Computed values

Hf₄NbIr₃ in I4/mmm, #139 / r2SCAN / calculated band gap 0.0 eV
AgBiP₂S₆ in P1̄, #2 / r2SCAN+rVV10 / cell volume per atom 22 Å³/atom [observed: volume 21.67 Å³/atom (293 K, diffraction)]
A15 Mo₃Os / r2SCAN / G-modulus 129 GPa / Young's modulus of elasticity 340 GPa
Mn₂CrTi₂O₈ in P1, #1 / r2SCAN+U / cell volume per atom 10 Å³/atom
LaPtAlO₆ in P312, #149 / r2SCAN / net magnetization 0.0 μ_B/atom
BaIn₂F₈ in C2/m, #12, p-type transport / HSE06+SOC (remark: The holes are so heavy that they may hop rather than move in bands, which the calculation assumes) / Seebeck coefficient at 600 K and a carrier concentration of 1e+18 cm⁻³ 796 μV K⁻¹ / Seebeck coefficient at 600 K and a carrier concentration of 1e+19 cm⁻³ 598 μV K⁻¹ / Seebeck coefficient at 600 K and a carrier concentration of 1e+20 cm⁻³ 399 μV K⁻¹ / Seebeck coefficient at 600 K and a carrier concentration of 1e+21 cm⁻³ 197 μV K⁻¹
HgGa₄Sb₄Te in R3m, #160, electron carriers / r2SCAN+SOC (remark: The undoped crystal's own electrons and holes change the coefficient by 10 μV/K or more up to 10¹⁸ per cm³ at 600 K and up to 10¹⁹ at 900 K, and the second set's often at heavier doping and lower temperature too. Those values hang on the gap, and on giving electrons and holes the same relaxation time. r2SCAN can close a real gap. HSE06 gives these bands a gap of 0.34 eV) / Seebeck coefficient at 600 K and a carrier concentration of 1e+18 cm⁻³ -135 μV K⁻¹ / Seebeck coefficient at 600 K and a carrier concentration of 1e+19 cm⁻³ -182 μV K⁻¹ / Seebeck coefficient at 600 K and a carrier concentration of 1e+20 cm⁻³ -128 μV K⁻¹
C₁₈H₆Br₂N₂O₂ in P2₁/c, #14 / r2SCAN+rVV10 / formation energy from the elements 0.0 eV/atom